crystal  space group  case  lab value  theory  remark  result
Mo1 Re1 S3 Te1  #6  ultrathin sheet, 1 layer  -  vdW-DF2  -  density of states within about 0.2 eV of the Fermi energy 0.650 states/eV per atom
Ga3 Ge1 Sr2  #25  -  -  r2SCAN  -  cell volume per atom 25.2 Å³ per atom
Fe3 Sn1  #194  -  ordered moment 2.27 μB (single crystal, for Fe, 2 K, SQUID saturation magnetisation per Fe)  HISS  -  density of states within about 0.2 eV of the Fermi energy 0.266 states/eV per atom; spin polarization P close to the Fermi level -17.23 %; maximum spin magnetic moment on a single atom 3.005 μB
RhGa/AlSb(001) Schottky junction  -  -  -  r²SCAN with HSE06 band edges  this method failed its lab check  barrier height Φ_Bn 1.02 eV; barrier height Φ_Bp 0.55 eV
La9 Ni5 O19  #42  -  -  r²SCAN+U  -  E_above_hull 66 meV atom⁻¹; density ρ 6.51 g/cc
Al3 Ge2 Rh1 Sc3(10-10) surface  #189  -  -  r²SCAN+rVV10  -  workfunction 3.54 eV
Ga2 Sn2 Sr1  #139  -  -  r2SCAN  -  unscreened free-electron (Drude) plasma energy 6.63 eV; lowest bare plasma energy over all polarisations 2.52 eV; first (lowest) plasmon energy 12.51 eV; percentage of solar radiation absorbed by an opaque slab 35 %; T_lum (film thickness 10 nm) 16 %; width of the hyperbolic region 0.65 eV
Cu5 Mg1 Y4  #123  -  -  r2SCAN  -  cell volume per atom 19.8 Å³ per atom
As4 Ca2 Ni1 Pd3  #115  -  -  r2SCAN  -  absorption cross section per unit volume of a small sphere in water from 400 to 700 nm 29 μm²/μm³; absorption cross section per unit volume of a small sphere in water from 700 to 1350 nm 5.6 μm²/μm³
C1 Cr2 Ir1  #160  -  -  r2SCAN  -  CIELAB lightness 85; redness (a*) -2; color parameter b* 0.00; CIELAB chroma C* 2
CuAu-I ordered InGaAs2  P-4m2  Te on As's site next to Te on As's site, an ordered alloy  -  HSE06  shallow levels aren't counted  energetically favoured charge state throughout the gap 2 e
Cr1 F6 Mg1  #148  at 600 K  -  r²SCAN+U  -  lattice thermal conductivity κ_L 3.3 W m⁻¹ K⁻¹; isotopically pure lattice thermal conductivity 3.3 W m⁻¹ K⁻¹; κ_L at 100 nm grain size 3.0 W m⁻¹ K⁻¹; phonon thermal diffusivity D_ph 1.0 mm²/s; C_V/V 3.25 MJ/(m³ K); anharmonic linewidth/frequency (heat-capacity-weighted, %) 6.1
Br6 Li1 Re1  #12  -  -  r²SCAN+rVV10  -  DOS at the Fermi level (SOC included) 0.32 per eV per atom
Ge1 Nb1 Ti1  #139  -  -  MACE-MPA-0 (machine-learned potential)  -  cell volume per atom 16.4 Å³ per atom
Mg1 N2 Zr1  #141  at 300 K  -  r2SCAN  -  phonon frequency below which 50% of the heat is carried for a grain size of 100 nm 134 cm^-1; phonon frequency below which 90% of the heat is carried for a grain size of 100 nm 409 cm^-1
Sr2Zn2As3  C2/m  -  -  r2SCAN  -  mean energy of the longitudinal polar phonons 23 meV
Fm-3m CoO(100) deposited on Pm-3m ScF3(100)  -  -  -  r²SCAN+rVV10 with HSE06 band edges  -  valence-band edge of CoO above that of ScF3 6.29 eV; conduction-band edge of CoO above that of ScF3 1.11 eV
Au1 Ga1 Nb1 Zn1  #47  -  -  r2SCAN  -  wavelength at the reflectance minimum 550 nm; dip reflectivity R_dip 42 %
ordered Sr0.5Ca0.5SnCl4  #2  Sn-119 Moessbauer spectrometry  -  r²SCAN+rVV10  -  isomeric shift of Sn referred to CaSnO3 or SnO2 4.10 mm/s; Mössbauer quadrupole splitting of tin 0.64 mm/s; principal EFG component V_zz at the Sn site -7.57 ×10²¹ V/m²; EFG asymmetry parameter η at the Sn site 0.33
ZnGa2Se4  P-42m  -  -  r2SCAN  -  ratio of bulk to shear moduli (K/G) 1.67; longitudinal elastic wave velocity (v_l) 4.16 km/s; transverse speed of sound 2.40 km/s; mean sound velocity v_m 2.66 km/s; Debye temperature (Θ_D) 275 K; κ_L,min 0.60 W m⁻¹ K⁻¹
inverse Heusler Mn2FeAl  #216  on the lattice of Mn2FeGa  -  HSE06  -  computed band gap 0.00 eV
Al1 La3 Te7 Ti1  #173  -  -  r2SCAN  -  computed band gap 0.33 eV
Se2 Y3  #164  -  -  r²SCAN+rVV10  -  width of the hyperbolic region 0.00 eV; avg. Im ε_inter for λ from 800 to 2500 nm 28
Al1 Cu1 Se4 Sn1  #82  silicon at the aluminum position (SiAl), in the growth that favours it most  -  r²SCAN+rVV10 with HSE06 band edges  -  defect formation energy at mid-gap 0.34 eV
BaY2CuO5  Pnma  -  density 6.197 g/cm³ (orthorhombic)  r²SCAN+U  -  E_above_hull 0.0 meV atom⁻¹; density ρ 6.18 g/cc
Ga2 Ge2 O8 Sr1  #14  strontium vacancy (VSr), in the growth that favours it most  -  r²SCAN with HSE06 band edges  further charges may be stable  defect formation energy at mid-gap 3.93 eV
Ag1 Au1 Ni1 O4  #74  -  -  r²SCAN+U  -  ω_p 1.43 eV; Fermi velocity v_F (rms) 1.63 ×10⁵ m/s; λ × ρ_0 41.5 ×10⁻¹⁶ Ω m²; ħω_p,min 0.67 eV; largest principal value of ω_p 1.95 eV; resistivity × MFP along the best axis 22.9 ×10⁻¹⁶ Ω m²
Nb3 Sn2 V4  #164  -  -  r2SCAN  -  compression modulus 144 GPa
silver chromium disulfide  #166  -  AgCrS2 (R3m): volume 17.93 Å³/atom (4 K, diffraction)  r2SCAN  -  cell volume per atom 19.6 Å³ per atom
Sn3 Te4 Zn1 Zr4(001) surface  #111  slab: large  -  r2SCAN  -  DFT-r2SCAN adsorption energy of atomic fluorine -0.91 eV
C8H10O8P2U  P21/c  -  -  r²SCAN+rVV10  -  rms displacement u_rms of U along [100] at T = 298 K 0.098 Å; rms vibrational amplitude of U in the b direction at 298 K 0.103 Å; 298 K rms displacement ⟨u_c²⟩^(1/2) of uranium atoms 0.117 Å; rms displacement u_rms of H along [100] at T = 298 K 0.187 Å; rms vibrational amplitude of H in the b direction at 298 K 0.200 Å; 298 K rms displacement ⟨u_c²⟩^(1/2) of hydrogen atoms 0.213 Å
Fe(C3H6O)2(SCN)2  #2  -  -  r²SCAN+rVV10  -  mean local plus induced spin moment per Fe atom 4 μB